Calculated properties

[r²SCAN+rVV10] Y4BiSb2As [P2/m]: N(EF) = 0.11 per eV per atom
[HSE06 + spin-orbit coupling] half-Heusler YPdSb: 300 K thermoelectric power (TEP) without doping = 207 μV/K, 600 K thermoelectric power (TEP) without doping = 71 μV/K, 900 K thermoelectric power (TEP) without doping = 31 μV/K
[HSE06+D3] rhombohedral As2S2Se [R3m], biaxial ε∥ = +0.5%, (0001) plane: CBM effective mass = 0.19 mₑ
[r²SCAN] Li5Ca2Mg5C6P6 [P3m1]: bulk modulus B0 = 77 GPa
[r²SCAN] rhombohedral V2CSb [R-3m]: logarithmic volume derivative of the magnetic moment = 3.08, bulk modulus B = 148 GPa
[r²SCAN] tetragonal Fe3CoMn2 intermetallic [P4/mmm], at p = 5 GPa (remark: doubtful): V/N = 11 Å^3/atom
[TM] tetragonal Pd3Al intermetallic [I4/mcm]: average DOS within approximately ±0.4 eV of the Fermi level = 0.586 states/eV per atom
[r²SCAN] AuCu3-type lanthanum tristannide: V/N = 28 Å^3/atom; vs experiment: volume = 27.34 Å³/atom (diffraction)
[r²SCAN+rVV10] Au(111)/Ti3InN(111): separation work = 3.73 J/m², shortest film–substrate distance = 2.77 Å, contact potential difference (CPD) = 0.560 eV
[r²SCAN] film of ScSi on Si(110), with interfacial Zn: interface energy E_int = 0.93 J/m²
[HSE] a-La2Hf2O7, point defect N(i) (remark: this method missed its lab check; a learned potential made the glass): standard deviation of the site distribution of vertical levels for the -3 to -2 transition, referenced to the valence band top = 0.15 eV
[r²SCAN+rVV10] TaGe2(10-10)/ZrTe2(0001): separation work = 1.07 J/m², shortest film–substrate distance = 2.75 Å, contact potential difference (CPD) = -1.00 eV
[r²SCAN+rVV10] tetragonal tungsten trioxide [P4/nmm], vanadium at the tungsten position, substitution level 1/8 (remark: doubtful: the moment doesn't fit the electron count, so bands are partly filled on this k-mesh): net μ_spin per cell = 0.799 Bohr magnetons, maximum local spin moment = 0.090 Bohr magnetons
[r²SCAN] monoclinic AgMg(SO4)2 [P21/c]: elastic shear modulus = 35.4 GPa, elastic modulus (E) = 89.2 GPa, lateral contraction ratio ν = 0.26, D_calc = 3.59 g/cc, bulk modulus B = 57.5 GPa, Ranganathan–Ostoja-Starzewski anisotropy index = 0.62
[HSE] SrBiFeO4 [P21/m]: calculated band gap = 3.7 eV
[r²SCAN] rhombohedral calcium ruthenium lead oxide CaRuPb2O6 [R-3]: V/N = 14 Å^3/atom
[r²SCAN] cubic pyrochlore yttrium pyrogermanate: Froehlich coupling parameter of the electron polaron = 1.50, binding energy of the electron polaron = 113 meV, m*_pol (electron) = 0.45 mₑ, effective longitudinal optical phonon frequency = 74 meV
[r²SCAN+U+rVV10 shifted to the HSE06 gap] CsCdMnCl5 [C2/c]: real part of the refractive index at 589 nm with the electric field 5° off the a axis = 1.73, refractive index at 589 nm for light polarized along b = 1.75, n (λ = 589 nm, E nearly ⊥ ab) = 1.76
[GGA-PBEsol] trigonal Ta2HfGe3C6 [P3m1] (remark: without LO-TO splitting): highest-frequency Γ mode without LO–TO splitting = 691 cm^-1
[PBEsol+DMFT] monoclinic zirconium niobium tungsten nitride Zr2NbWN4 [C2/m]: maximum long-time d-shell magnetic moment in the paramagnetic phase = 0.085 Bohr magnetons, max. instantaneous d moment = 1.594 Bohr magnetons, QP mass enhancement = 1.039
[r²SCAN] a-Zr22.4Y7.8Nb3.7O66 (remark: a learned potential made the glass): static relative permittivity εr = 23.438
[r²SCAN] orthorhombic YNi6Sn6 intermetallic [Immm]: V/N = 17 Å^3/atom
[r²SCAN+U] monoclinic neodymium nickel manganese oxide Nd2NiMnO6 [P21/c], calculated at 300 K: median mean free path of heat carriers = 75 nm, median group velocity of heat-carrying phonons = 3.1 km s⁻¹, median heat-carrier lifetime = 18 ps
[DFT-LDA] orthorhombic zirconium nickel antimonide ZrNiSb [Pnma]: V/N = 17 Å^3/atom
[HSE] rhombohedral barium titanate [R-3]: calculated Eg^dir = 5.263 eV; vs experiment: BaTiO3 (P4mm): smallest direct gap = 3.05 eV (298 K, optical absorption)
[r²SCAN+rVV10] monoclinic cobalt scandium selenide Co2Sc2Se5 [Cm]: calculated band gap = 0.8 eV
[r²SCAN+U] SrNiCo2F8 [P2/m] (remark: has imaginary modes): minimum phonon frequency (negative if imaginary) = -32 cm^-1, highest lattice vibrational frequency = 542 cm^-1, maximum ωLO(Γ) = 542 cm^-1
[HSE] amorphous AlN, O on N's site, mean over sites, Fermi level at the valence band's top, against O2 molecules and N2 molecules (remark: this method failed its lab check in oxides; a learned potential made the glass; the carrier often lies away from the defect): ΔHf of the defect, charge state 0 = -1.67 eV, ΔHf of the defect, charge state -1 = 1.15 eV
[EV93] Cs3RbHFBr2 [Pm] (remark: doubtful): hole effective mass mh* harmonically averaged over directions = 2.854 mₑ
[r²SCAN] cubic Pd2ZrIn intermetallic [Fm-3m]: V/N = 18 Å^3/atom
[HSE] Gd3CBr5 [P-1]: calculated Eg (direct) = 1.08 eV
[r²SCAN] CaFe6Ge6 [P6/mmm]: bare intraband plasma frequency ħω_p = 1.84 eV, minimum unscreened ħω_p over polarizations = 1.73 eV, lowest plasmon excitation energy = 17.96 eV, opaque-surface solar absorptance α_sol = 46 %, visible transmittance T_vis at a film thickness of 10 nm = 22 %, hyperbolic window width = 0.00 eV